Calculated properties

Task: estimate the r2SCAN+D3(BJ) result for C18H10Cl2 in P-1 (at 2 gigapascals).
Answer: mean atomic volume 9.3 Å3/atom
Measurements on C18H10Cl2 (P-1) at ambient pressure find a volume of 10.80 Å³/atom (293 K, diffraction).

Task: estimate the r2SCAN+SOC result for N3TaTi2 in R32.
Answer: mean atomic volume 10.1 Å3/atom